rhombohedral GeTe(11-20)/SiC(110) (F-43m) was studied in r²SCAN+rVV10, where its separation work equals 2.03 J/m², its shortest nearest-neighbor distance across the interface equals 2.04 Å and its interface dipole potential equals -0.662 eV.

Within HSE06, Cu1 Ga1 Se1 Te1 in #24 is found to have a theoretical E_gap of 1.23 eV. When Cu1 Ga1 Se1 Te1 (I-42d) is measured, the band gap is 1.4 eV (film, optical transmittance and reflectance).

Hg1 Se3 Zn2 in #9 was studied in r²SCAN+rVV10, where its electron effective mass m* along a direction tilted 9° from the reciprocal axis a* equals 0.085 mₑ, its effective electron mass in the b direction equals 0.088 mₑ and its electron effective mass me* at 9° from c equals 0.092 mₑ.

Within HSE06, O vacancy in Tb2Ti2O5S2 in I4/mmm (site 8g at 0 0.5 0.1) (remark: further charges may be stable; 4f levels left out) is found to have a transition level ε(2+/1+) measured from the VBM of 1.37 eV, a transition level ε(2+/1+) measured down from the CBM of 0.52 eV, a transition level ε(1+/0) measured from the VBM of 1.81 eV and a transition level ε(1+/0) measured down from the CBM of 0.08 eV.